wurtzite zinc sulfide (P6₃mc, no. 186), P = 2.5 GPa
functional: DFT-PBEsol
cell volume per atom: 18.7 Å³ per atom
experiment: ZnS (P63mc) at ambient pressure: volume 19.81 Å³/atom (diffraction)

trigonal europium aluminum carbide (EuAl₂C₂) (P3̄m1, no. 164)
functional: DFT-PBE
cell volume per atom: 13.6 Å³ per atom

orthorhombic potassium palladium sulfide (K₂PdS₂) (Immm, no. 71)
functional: an optimally tuned hybrid (PBE-based, with a spin-orbit correction)
offset of the lowest direct gap above the band gap, calculated with the optimally tuned hybrid: 0.59 eV

CuMnAs (P4/nmm)
functional: DFT-PBEsol
remark: not the ground state
cell volume per atom: 13.5 Å³ per atom

tetragonal ordered InSb₀.₅As₀.₅ (P4̄m2, no. 115)
functional: LAK
cell volume per atom: 33.7 Å³ per atom

hexagonal YHSe (P6₃/mmc, no. 194), carriers: holes
functional: full matrix elements in PBEsol, on HSE06's bands
hole mobility calculated with full matrix elements: 220 cm² V⁻¹ s⁻¹

rock-salt calcium selenide (Fm3̄m, no. 225), under biaxial strain of +2% in the (001) plane
functional: r2SCAN+rVV10
cell volume per atom: 26.8 Å³ per atom

trigonal beryllium zinc sulfide (BeZnS₂) (P3m1, no. 156), under biaxial strain of +1.5% in the (0001) plane
functional: MS2
computed bandgap energy: 3.63 eV